DFT results

At the HSE level, Ga$_2$ZnTeS$_3$ in P1 shows an ε$_{inf}$ of 6.02, a refractive index n of 2.45, a birefringence of 0.056, a reflectivity below the band gap of 0.177 and an electronic polarisability of 24.5 Å³ per formula unit. At the r2SCAN+rVV10 level, K in Im-3m (+2% biaxial strain in the (001) plane, other dimensions held) shows a DOS near E$_F$ (about ±0.2 eV) of 0.712 states/eV per atom, an average v$_F$ of 8.884 10⁵ m/s, an energy difference ΔE with respect to the unstrained lattice of 1.315 meV atom⁻¹ and a mean in-plane normal stress in the tension-positive convention of 0.142 GPa. At the r²SCAN level, the Nb-Ru-Ga compound Nb$_2$RuGa$_3$ in P6$_3$/mmc shows a CIE 1976 lightness of 77, a CIELAB red-green coordinate a* of 1, a b* of 1 and a C*$_{ab}$ of 1. According to r2SCAN+rVV10, F-43m BN(110) on Fm-3m Cu(110) (remark: an idealized interface; this method failed its lab check) has a reciprocal of the frozen-ion interface capacitance per unit area of -1.8 m²/F and a ΔEOT (frozen ions) of -0.6 Å. At the GGA-PBEsol level, InBPSb in P2$_1$/m (remark: without LO-TO splitting) shows a highest Γ-point phonon frequency of 837 1/cm. According to HSE, bismuth on the silver site (BiAg) in silver bismuth oxide Ag$_3$BiO$_3$ in I4$_1$ (8b site (0.03, 0.59, 0.12)) (remark: further charges may be stable) has a (+2/0) thermodynamic transition level above the valence band edge of 1.71 eV, a (+2/0) thermodynamic transition level below the conduction band edge of 0.90 eV, a (0/−2) thermodynamic transition level above the valence band edge of 1.79 eV and a (0/−2) thermodynamic transition level below the conduction band edge of 0.83 eV. At the AM05 level, the (1 1 0) surface of Ba-Pd-Sn compound BaPdSn in P2$_1$3 (slab thickness = 10.0 Å) shows a work function φ of 1.95 eV. According to HSE06 + spin-orbit coupling, mobile electrons in CdCu$_2$SiSe$_2$S$_2$ in Fmm2 has a maximum S²σ/τ at 300 K of 1.7 ×10¹⁰ W/(m K² s), a maximum S²σ/τ at 600 K of 5.3 ×10¹⁰ W/(m K² s) and a maximum S²σ/τ at 900 K of 13 ×10¹⁰ W/(m K² s). At the r2SCAN+rVV10 level, γ-nickel shows an equilibrium crystal shape (ECS) elongation of 1, a flatness of the equilibrium crystal habit of 1, a surface area fraction of the dominant form on the equilibrium crystal shape of 57 %, an area-weighted mean surface energy from the Wulff construction of 2.643 J m-2, a formation energy at a particle size of 5 nm of 0.218 eV atom⁻¹ and a sphericity of the equilibrium crystal shape of 0.94. In experiments on it, the mean surface energy is 1.94 J/m² (at melting point, in vacuum, zero creep). According to r²SCAN, AgSeO4 in P-1, no. 2 has a B$_0$ of 28 GPa. At the r²SCAN level, the Sc-Mg-Rh compound Sc$_3$MgRh$_2$ in P4/mmm shows a principal EFG component V$_{zz}$ at the Mg site of 0.60 ×10²¹ V/m², a Mg quadrupolar asymmetry parameter η$_Q$ of 0.00, a modulus of the magnesium nuclear quadrupole coupling e²Qq/h of 2.86 MHz, a frequency of the uppermost Mg NQR line of 0.859 MHz, a principal EFG component V$_{zz}$ at the Rh site of -1.15 ×10²¹ V/m² and a Rh quadrupolar asymmetry parameter η$_Q$ of 0.00. According to rev-vdW-DF2, C15 Co$_2$Nb in Fd-3m has an a-axis length of 6.689 Å. Experiment gives Co2Nb (Fd-3m) a = 6.74 Å (Cu2Mg type (C15)). At the r²SCAN level, MgIn5 in P-6m2 shows a mean Mg Bader volume of 10.3 Å^3 and a mean In Bader volume of 28.5 Å^3. At the PBEsol+DMFT at 600 K level, NbSi$_2$N$_4$ in P6$_3$/mmc (double counting: following, bands: pbesol, kelvin: 600) shows a relative DMFT spectral weight of the magnetic ions at the poorer gap edge (taken as 0 for no gap or a gap set by a wide band) of 0.00 %. At the r²SCAN level, strontium copper tellurate (Sr2CuTeO6) in I4/m shows a maximum local magnetic moment of 0.68 μ_B, a μ_0M_s of 0.00 T and a magnetic energy difference ΔE = E$_{other}$ − E$_{FM}$ (lowest-energy other order) of -2 meV per magnetic atom. When Sr2CuTeO6 (I4/m) is measured, the ordered moment is 0.69 μB (tetragonal double perovskite, powder, for Cu, 1.5 K, neutron diffraction). At the DFT-LDA level, C13H12N2O2 in P-1 (+1.6% biaxial strain in the (001) plane) shows a directional harmonic mean hole mass ⟨1/m$_h$*⟩⁻¹ of 5.309 m0. According to r²SCAN, calcium thiogallate (CaGa$_2$S$_4$) in Fddd has a Froehlich coupling parameter of the electron polaron of 1.54, a polaron binding energy E$_{pol}$ (electron) of 57 meV, a polaron mass for electrons of 0.87 m0, a Fröhlich α (holes) of 1.96, a hole-polaron binding energy E$_b$ of 73 meV and a polaronic hole mass of 1.5 m0. At the r2SCAN+rVV10 level, Pm-3m RbCaF$_3$ (100)/Pnnm In$_4$Te$_3$ (010) shows an interfacial work of separation of 0.26 J m-2, a d$_{min}$ (film–substrate) of 2.70 Å and an interface dipole Δ of -1.53 eV. At the r2SCAN+D3(BJ) level, MoReSe4 in P21/m shows a Se-site bond length averaged over the 3 nearest neighbours of 2.545 Å. According to r²SCAN, the magnesium scandium chromium sulfide Mg$_2$Sc$_3$CrS$_8$ in R-3m has a separation of the two highest valence bands in the VBM spin channel of 0.00 eV. At the r2SCAN shifted to the HSE06 gap level, the dysprosium erbium silver oxide DyErAg$_2$O$_4$ in P-3m1 shows an ordinary refractive index at 589 nm of 2.17 and a n$_c$(589 nm) of 2.07. At the HSE level, CaLaFeO4 in I4mm shows a calculated direct gap E$_g$^dir of 3.74 eV, a volumetric mass density of 5.47 g cm⁻³ and a decomposition energy ΔE$_d$ (compound minus competing phases) of 54 meV atom⁻¹. At the PET-OMat-S (machine-learned potential) level, ordered Cs$_{0.5}$Na$_{0.5}$MgBi in P4mm shows a lowest zone-centre optic mode frequency (negative when imaginary) of 42.20 1/cm, an average lattice thermal conductivity at 300 K of 1.132 W/m·K, a lattice thermal conductivity perpendicular to the c axis at 300 K of 1.510 W/m·K, a c-axis lattice thermal conductivity at 300 K of 0.374 W/m·K and a mean κ$_{lat}$ of the monoisotopic crystal at T = 300 K of 1.137 W/m·K. At the r2SCAN+rVV10 level, Rh (111) on an anatase-structured TiO$_2$ (101) substrate (remark: this method failed a lab check: a work of adhesion's change between two substrates) shows an interfacial work of separation of 1.16 J m-2, an adhesion work (no more than twice the surface energy of the metal) of 1.16 J m-2 and a contact angle of 124 °. According to GGA-PBEsol, Ga$_2$ZnS$_2$Te$_2$ in P1 has an a-axis length of 5.507 Å, a cell length b of 5.704 Å, a unit-cell edge length c of 6.736 Å, a volumetric mass density of 4.963 g cm⁻³, a ⟨d$_{NN}$⟩ of 2.410 Å and an average distance from Te to its 3 nearest neighbors of 2.619 Å. At the r²SCAN level, the barium copper gold germanide Ba$_2$CuAu$_6$Ge in R-3m shows a modulus of the copper nuclear quadrupole coupling e²Qq/h of 15.4 MHz, a frequency of the uppermost Cu NQR line of 7.70 MHz, a principal EFG component V$_{zz}$ at the Ge site of 2.97 ×10²¹ V/m², a Ge quadrupolar asymmetry parameter η$_Q$ of 0.02, a modulus of the germanium nuclear quadrupole coupling e²Qq/h of 14.1 MHz and a frequency of the uppermost Ge NQR line of 2.35 MHz. At the DFT-LDA level, a sulfur-for-oxygen substitution (SO) in In$_2$Y$_6$CO in Fm-3m (1 of 4 replaced) shows a DOS near E$_F$ (about ±0.4 eV) of 0.417 states/eV per atom. According to r2SCAN with HSE06 band edges, W on Si (111) has a Φ$_{Bn}$ of 0.542 eV and a Φ$_{Bp}$ of 0.577 eV. Experimentally, W on Si has a Schottky barrier for electrons of 0.67 eV (n-type Si) and a Schottky barrier for holes of 0.45 eV (p-type). According to r²SCAN, the Sr-Ni-In compound Sr$_3$Ni$_4$In$_4$ in I-43m has a volumetric mass density of 6.41 g cm⁻³, a decomposition energy ΔE$_d$ (compound minus competing phases) of 43 meV atom⁻¹, a cohesive energy of 3.39 eV atom⁻¹ and a DOS at the Fermi level of 0.57 per eV per atom. According to r2SCAN+rVV10 shifted to the HSE06 gap, the sodium thallium ruthenium chloride NaTlRuCl$_6$ in C2 has a 589 nm index of refraction with vibration direction approximately normal to (100) of 2.14, an index of refraction at 589 nm for light polarized 10° from the c-axis of 2.37 and a refractive index n along [010] at λ = 589 nm of 2.40. At the r²SCAN level, the Rh-Co-Ga compound Rh$_2$CoGa in P4/mmm shows a NN Rh–Ga separation of 2.56 Å and a NN Rh–Co separation of 2.59 Å. According to HSE06 + spin-orbit coupling, holes in AgCd2GaO4 in I-42m has a thermoelectric power at 900 K and a carrier density of 1e+18 cm⁻³ of 256 μV/K, a thermoelectric power at 900 K and a carrier density of 1e+19 cm⁻³ of 632 μV/K, a thermoelectric power at 900 K and a carrier density of 1e+20 cm⁻³ of 443 μV/K and a thermoelectric power at 900 K and a carrier density of 1e+21 cm⁻³ of 243 μV/K.